{"formula": "Ti6Ge2Ta", "sg": "P-62m, No. 189", "xc": "r2SCAN", "average volume per atom [Å³/atom]": 17.0}
{"formula": "Nb6Li3O11", "sg": "P-3m1, No. 164", "xc": "r2SCAN", "average volume per atom [Å³/atom]": 11.6}
{"formula": "Eu(CH3ON)2(HCO2)3", "sg": "C2, No. 5", "measured": "volume = 10.27 Å³/atom (293 K, diffraction)", "xc": "r2SCAN", "average volume per atom [Å³/atom]": 10.3}
{"formula": "Al3Nb4Y2N3", "sg": "C2/c, No. 15", "xc": "r2SCAN", "average volume per atom [Å³/atom]": 15.6}
{"formula": "cinnabar-type mercury(II) oxide", "measured": "HgO (Imm2): volume = 16.13 Å³/atom (diffraction)", "xc": "r²SCAN+D4", "average volume per atom [Å³/atom]": 16.4}
{"formula": "In2Pd4Ca3", "sg": "C2/m, No. 12", "xc": "r2SCAN", "average volume per atom [Å³/atom]": 22.6}
{"formula": "BeZnSi2As4", "sg": "I-4, No. 82", "xc": "PET-MAD-S 1.6 (machine-learned potential)", "average volume per atom [Å³/atom]": 20.2}
{"formula": "Ag2CrO4", "sg": "Pnma", "measured": "volume = 13.99 Å³/atom (diffraction)", "xc": "r2SCAN", "average volume per atom [Å³/atom]": 13.7}